At the DFT-PBEsol level, Cd4Mg2STe5 (P3m1) shows a lowest optical-branch frequency at the BZ center (negative for an imaginary mode) of 18.74 cm-1.

According to PET-OMAD-S+D3(BJ) (machine-learned potential), In4GaN5 (Imm2) has a lowest optical-branch frequency at the BZ center (negative for an imaginary mode) of 74.30 cm-1, an average κ$_L$ at 300 K of 49.01 W m⁻¹ K⁻¹ and a Tr(κ$_L$)/3 at 300 K with zero isotopic mass variance of 49.70 W m⁻¹ K⁻¹. When In0.80Ga0.20N (alloy, P63mc) is measured, the thermal conductivity is 5.3 W/(m K) (film, 723 nm, 295 K, time-domain thermoreflectance).

At the DFT-r2SCAN level, Zr2CoNi (P21/m) shows a lowest optical-branch frequency at the BZ center (negative for an imaginary mode) of 91.38 cm-1.

At the DFT-r2SCAN level, Pb$_6$S$_5$ (C2/m) (-1% biaxial strain in the (001) plane) shows a lowest optical-branch frequency at the BZ center (negative for an imaginary mode) of -58.31 cm-1.

At the DFT-PBEsol level, neptunium nitride (NpN) (P6$_3$mc) shows a lowest optical-branch frequency at the BZ center (negative for an imaginary mode) of 45.36 cm-1.

According to MACE-MPA-0 (machine-learned potential), cadmium orthostannate (Cd$_2$SnO$_4$) (Pbam) (+1.2% biaxial strain in the (100) plane) has a lowest optical-branch frequency at the BZ center (negative for an imaginary mode) of 67.47 cm-1.

At the SevenNet-l3i5 (machine-learned potential) level, Co$_4$Rh (I4/m) (+1% biaxial strain in the (001) plane) shows a lowest optical-branch frequency at the BZ center (negative for an imaginary mode) of 146.2 cm-1.

According to DFT-PBEsol, Cu2SiS3 (Imm2) (on the lattice of Cu2GeS3) has a lowest optical-branch frequency at the BZ center (negative for an imaginary mode) of 75.49 cm-1.